{"compound": "CsCl-type InTm", "method": "r²SCAN", "bulk elastic modulus [GPa]": 64}
{"compound": "wolframite-type WMgO₄", "space_group": "P2/c", "method": "PBEsol, Reuss's bound at 300 K, on the crystal relaxed again in that", "bulk elastic modulus [GPa]": 135, "experiment": "bulk modulus 160 GPa (wolframite, powder, high-pressure x-ray diffraction)"}
{"compound": "NiNb2O6", "space_group": "Pbcn", "method": "r²SCAN+U", "bulk elastic modulus [GPa]": 166}
{"compound": "trigonal TiTlLiF₆", "space_group": "P312", "method": "r²SCAN", "bulk elastic modulus [GPa]": 31}
{"compound": "tetragonal Ga₂Ru₄MnMg", "space_group": "P4/mmm", "method": "r²SCAN", "bulk elastic modulus [GPa]": 195}
{"compound": "monoclinic AgCuCoLa₂", "space_group": "P2₁/m", "method": "r²SCAN", "bulk elastic modulus [GPa]": 53}
{"compound": "monoclinic In₃Hg₂CdSb₃Se₃", "space_group": "Cm", "method": "PBEsol", "bulk elastic modulus [GPa]": 44}
{"compound": "orthorhombic GaIn₅Y₂", "space_group": "Pbam", "method": "r²SCAN", "bulk elastic modulus [GPa]": 62}
{"compound": "wurtzite AlN", "space_group": "P63mc", "method": "r²SCAN", "bulk elastic modulus [GPa]": 210, "experiment": "bulk modulus 205 GPa"}
{"compound": "trigonal Zr₂CI₂", "space_group": "P3̄m1", "method": "r²SCAN+D4", "bulk elastic modulus [GPa]": 46}
{"compound": "PuBr2Cl2", "space_group": "Cmmm", "method": "r²SCAN+D4", "bulk elastic modulus [GPa]": 13}
{"compound": "orthorhombic InNb₁₂Sb₃", "space_group": "Pmmm", "method": "r²SCAN", "bulk elastic modulus [GPa]": 175}
{"compound": "orthorhombic SnMgO₂F₂", "space_group": "Pmma", "method": "r²SCAN", "bulk elastic modulus [GPa]": 145}
{"compound": "beta-BiKS₂", "method": "r²SCAN", "bulk elastic modulus [GPa]": 43}
{"compound": "monoclinic InLa₄SbSe₂", "space_group": "P2/m", "method": "SevenNet-l3i5 (machine-learned potential)", "bulk elastic modulus [GPa]": 55}
{"compound": "tetragonal AlIn₂Sc", "space_group": "P4/mmm", "method": "r²SCAN", "bulk elastic modulus [GPa]": 73}
{"compound": "tetragonal NbHf₂Si₂", "space_group": "P4/mbm", "method": "r²SCAN", "bulk elastic modulus [GPa]": 168}
{"compound": "NaLuPo2", "space_group": "R-3m", "method": "PBEsol", "bulk elastic modulus [GPa]": 30}
{"compound": "hexagonal Ag₂K₂SeTe", "space_group": "P6̄m2", "method": "PET-OMAD-S (machine-learned potential)", "bulk elastic modulus [GPa]": 26}
{"compound": "orthorhombic Cd₂MgSe₃", "space_group": "Cmc2₁", "method": "r²SCAN+rVV10", "bulk elastic modulus [GPa]": 53}
{"compound": "CoFe5(PO4)6", "space_group": "R3", "method": "r²SCAN+U", "bulk elastic modulus [GPa]": 155}
{"compound": "SrCa2Sn9", "space_group": "P4/mmm", "method": "r²SCAN", "bulk elastic modulus [GPa]": 48}
{"compound": "monoclinic Ni₃CoSi₄", "space_group": "Pm", "method": "r²SCAN", "bulk elastic modulus [GPa]": 190}
{"compound": "BaAg8Al4", "space_group": "I4/mmm", "method": "r²SCAN", "bulk elastic modulus [GPa]": 82}
{"compound": "Fe2IrCo2NiGa2", "space_group": "P-4m2", "method": "PBEsol", "bulk elastic modulus [GPa]": 215}
{"compound": "Sc2Hf3N4", "space_group": "C2/m", "method": "r²SCAN", "bulk elastic modulus [GPa]": 210}
{"compound": "orthorhombic La₃Sb₂Se", "space_group": "Immm", "method": "r²SCAN+rVV10", "bulk elastic modulus [GPa]": 62}
{"compound": "monoclinic BiZnSr₂P", "space_group": "P2₁/m", "method": "r²SCAN+rVV10", "bulk elastic modulus [GPa]": 36}
{"compound": "Au2AgSn", "space_group": "I-4m2", "method": "PBEsol", "bulk elastic modulus [GPa]": 119}
{"compound": "α-BiB3O6", "space_group": "C2", "method": "LAK", "bulk elastic modulus [GPa]": 56, "experiment": "bulk modulus 38 GPa (high-pressure powder XRD)"}
{"compound": "CaMn3Cl8", "space_group": "R-3m", "method": "r²SCAN+U+rVV10", "bulk elastic modulus [GPa]": 23}
{"compound": "tetragonal Zn₄TiZr₃", "space_group": "P4/mmm", "method": "r²SCAN", "bulk elastic modulus [GPa]": 113}